DFT results

* rock-salt tantalum carbide (TaC): r²SCAN, quasi-harmonic to first order, at constant pressure, with the electrons' part, if any r2SCAN-calculated heat capacity Cp at 300 K 38.0 J/(mol K) [measured: heat capacity 8.79 cal/(mol K) (298 K)]
* BaTi2O5 (space group C2): r²SCAN, quasi-harmonic to first order, at constant pressure, with the electrons' part, if any r2SCAN-calculated heat capacity Cp at 300 K 158.4 J/(mol K)
* tetragonal Al₄CoCu₃ (space group #123): r²SCAN, quasi-harmonic to first order, at constant pressure, with the electrons' part, if any r2SCAN-calculated heat capacity Cp at 300 K 185.6 J/(mol K)
* cubic BPbSc₃ (space group #221): r²SCAN, quasi-harmonic to first order, at constant pressure, with the electrons' part, if any r2SCAN-calculated heat capacity Cp at 300 K 111.0 J/(mol K)
* La2NiGa10 (space group I4/mmm): r²SCAN+rVV10, quasi-harmonic to first order, at constant pressure, with the electrons' part, if any r2SCAN-calculated heat capacity Cp at 300 K 318 J/(mol K)
* cubic MgO₄Sc₂ (space group #227): r²SCAN, quasi-harmonic to first order, at constant pressure, with the electrons' part, if any r2SCAN-calculated heat capacity Cp at 300 K 133.0 J/(mol K)
* NiAs-type manganese selenide (MnSe): r²SCAN, quasi-harmonic to first order, at constant pressure, with the electrons' part, if any r2SCAN-calculated heat capacity Cp at 300 K 49.2 J/(mol K) [measured: MnSe (Fm-3m): heat capacity 12.2 cal/(mol K) (287 K, calorimetry)]
* tetragonal BeC₂Lu₂ (space group #139): r²SCAN, quasi-harmonic to first order, at constant pressure, with the electrons' part, if any r2SCAN-calculated heat capacity Cp at 300 K 97.5 J/(mol K)
* WRe4Al4 (space group I4/mmm): r²SCAN, quasi-harmonic to first order, at constant pressure, with the electrons' part, if any r2SCAN-calculated heat capacity Cp at 300 K 203.4 J/(mol K)
* monoclinic strontium orthosilicate (Sr2SiO4): r²SCAN, quasi-harmonic to first order, at constant pressure, with the electrons' part, if any r2SCAN-calculated heat capacity Cp at 300 K 133.0 J/(mol K) [measured: heat capacity 134.3 J/(mol K) (298.15 K, evaluated compilation)]
* tetragonal C₄HfZr₄ (space group #87): r²SCAN, quasi-harmonic to first order, at constant pressure, with the electrons' part, if any r2SCAN-calculated heat capacity Cp at 300 K 179.1 J/(mol K)
* cubic Au₃Bi₄Sm₃ (space group #220): r²SCAN, quasi-harmonic to first order, at constant pressure, with the electrons' part, if any r2SCAN-calculated heat capacity Cp at 300 K 252 J/(mol K)